| compound | space group | theory | result | lab value |
|---|---|---|---|---|
| LaTeF | P4/nmm | r2SCAN | min. optical phonon freq. at Γ (imag. as negative) 71.52 cm^-1; orientation-averaged linear thermal expansion coefficient α$_{L}$(300 K) 17.21 ppm/K; in-plane (⊥ c) coefficient of linear thermal expansion at 300 K 17.13 ppm/K; c-axis coefficient of thermal expansion (CTE) at 300 K 17.39 ppm/K; average Grüneisen parameter at 300 K 2.180; Cp (300 K) 73.92 J/(mol K) | - |
| cadmium tin phosphide chalcopyrite (CdSnP2) | - | PET-OMAD-S (machine-learned potential) | min. optical phonon freq. at Γ (imag. as negative) 61.01 cm^-1; orientation-averaged linear thermal expansion coefficient α$_{L}$(300 K) 5.183 ppm/K; average Grüneisen parameter at 300 K 0.630; Cp (300 K) 90.96 J/(mol K); entropy at 298.15 K 131.84 J/(mol K) | standard entropy = 150.7 J/(mol K) |
| Hf3GeO8 | P-43m | PET-OMAD-S (machine-learned potential) | min. optical phonon freq. at Γ (imag. as negative) 110.6 cm^-1; orientation-averaged linear thermal expansion coefficient α$_{L}$(300 K) 6.468 ppm/K; average Grüneisen parameter at 300 K 1.584; Cp (300 K) 225.0 J/(mol K); entropy at 298.15 K 219.0 J/(mol K) | - |
| GaAs$_{2}$ | Pa$\bar{3}$, cubic | PET-OMAD-S (machine-learned potential) | min. optical phonon freq. at Γ (imag. as negative) 68.95 cm^-1; orientation-averaged linear thermal expansion coefficient α$_{L}$(300 K) 14.83 ppm/K; average Grüneisen parameter at 300 K 1.492; Cp (300 K) 73.17 J/(mol K); entropy at 298.15 K 113.76 J/(mol K) | - |
| TiFeCoIn | F$\bar{4}$3m, cubic | PBEsol | min. optical phonon freq. at Γ (imag. as negative) 229.3 cm^-1; orientation-averaged linear thermal expansion coefficient α$_{L}$(300 K) 9.231 ppm/K; average Grüneisen parameter at 300 K 1.817; Cp (300 K) 94.04 J/(mol K); entropy at 298.15 K 111.44 J/(mol K) | - |
| TiSeTe | F$\bar{4}$3m, cubic | PET-OMAD-S (machine-learned potential) | min. optical phonon freq. at Γ (imag. as negative) 81.04 cm^-1; orientation-averaged linear thermal expansion coefficient α$_{L}$(300 K) 17.80 ppm/K; average Grüneisen parameter at 300 K 1.463; Cp (300 K) 73.14 J/(mol K); entropy at 298.15 K 114.09 J/(mol K) | - |
| Ca3AlO | Pm-3m | PET-OMAD-S (machine-learned potential) | min. optical phonon freq. at Γ (imag. as negative) 147.8 cm^-1; orientation-averaged linear thermal expansion coefficient α$_{L}$(300 K) 16.05 ppm/K; average Grüneisen parameter at 300 K 1.457; Cp (300 K) 117.20 J/(mol K); entropy at 298.15 K 144.60 J/(mol K) | - |
| TaSiBi | P4/nmm | PET-OMAD-S (machine-learned potential) | min. optical phonon freq. at Γ (imag. as negative) 80.31 cm^-1; orientation-averaged linear thermal expansion coefficient α$_{L}$(300 K) 8.986 ppm/K; average Grüneisen parameter at 300 K 1.615; Cp (300 K) 70.20 J/(mol K); entropy at 298.15 K 99.33 J/(mol K) | - |
| hafnium silicate (HfSiO4) | P2$_{1}$/m, monoclinic | r2SCAN | min. optical phonon freq. at Γ (imag. as negative) 78.95 cm^-1; orientation-averaged linear thermal expansion coefficient α$_{L}$(300 K) 7.489 ppm/K; average Grüneisen parameter at 300 K 1.323; Cp (300 K) 100.08 J/(mol K); entropy at 298.15 K 90.90 J/(mol K) | HfSiO4 (I41/amd): linear thermal expansion coefficient = 2.77 10⁻⁶/K (polycrystal, 298 K, high-temperature XRD) |
| Al2GaN3 | P-3m1 | PBEsol | min. optical phonon freq. at Γ (imag. as negative) 168.2 cm^-1; orientation-averaged linear thermal expansion coefficient α$_{L}$(300 K) 8.115 ppm/K; in-plane (⊥ c) coefficient of linear thermal expansion at 300 K 8.031 ppm/K; c-axis coefficient of thermal expansion (CTE) at 300 K 8.283 ppm/K; average Grüneisen parameter at 300 K 1.836; Cp (300 K) 106.56 J/(mol K) | - |
| NbPt$_{3}$ | Pm$\bar{3}$m, cubic | PET-OMAD-S (machine-learned potential) | min. optical phonon freq. at Γ (imag. as negative) 101.2 cm^-1; orientation-averaged linear thermal expansion coefficient α$_{L}$(300 K) 7.434 ppm/K; average Grüneisen parameter at 300 K 2.112; Cp (300 K) 98.20 J/(mol K); entropy at 298.15 K 160.72 J/(mol K) | - |
| ScZrRu2 | Fm-3m | PET-OMAD-S (machine-learned potential) | min. optical phonon freq. at Γ (imag. as negative) 183.2 cm^-1; orientation-averaged linear thermal expansion coefficient α$_{L}$(300 K) 8.023 ppm/K; average Grüneisen parameter at 300 K 1.643; Cp (300 K) 94.40 J/(mol K); entropy at 298.15 K 121.56 J/(mol K) | - |
| SrAuP | P$\bar{6}$m2, hexagonal | PET-OMAD-S (machine-learned potential) | min. optical phonon freq. at Γ (imag. as negative) 101.8 cm^-1; orientation-averaged linear thermal expansion coefficient α$_{L}$(300 K) 15.43 ppm/K; in-plane (⊥ c) coefficient of linear thermal expansion at 300 K 11.05 ppm/K; c-axis coefficient of thermal expansion (CTE) at 300 K 24.18 ppm/K; average Grüneisen parameter at 300 K 1.702; Cp (300 K) 72.96 J/(mol K) | - |
| V$_{3}$Te | Pm$\bar{3}$n, cubic | r2SCAN | min. optical phonon freq. at Γ (imag. as negative) 119.4 cm^-1; orientation-averaged linear thermal expansion coefficient α$_{L}$(300 K) 8.385 ppm/K; average Grüneisen parameter at 300 K 1.831; Cp (300 K) 93.36 J/(mol K); entropy at 298.15 K 105.36 J/(mol K) | - |
| half-Heusler ZrIrAs | - | PET-OMAD-S (machine-learned potential) | min. optical phonon freq. at Γ (imag. as negative) 154.1 cm^-1; orientation-averaged linear thermal expansion coefficient α$_{L}$(300 K) 4.151 ppm/K; average Grüneisen parameter at 300 K 0.941; Cp (300 K) 71.10 J/(mol K); entropy at 298.15 K 101.70 J/(mol K) | - |
| ordered InP$_{0.5}$As$_{0.5}$ | P2$_{1}$/m, monoclinic | r2SCAN | min. optical phonon freq. at Γ (imag. as negative) 42.36 cm^-1; orientation-averaged linear thermal expansion coefficient α$_{L}$(300 K) 6.570 ppm/K; average Grüneisen parameter at 300 K 0.783; Cp (300 K) 46.56 J/(mol K); entropy at 298.15 K 70.26 J/(mol K) | - |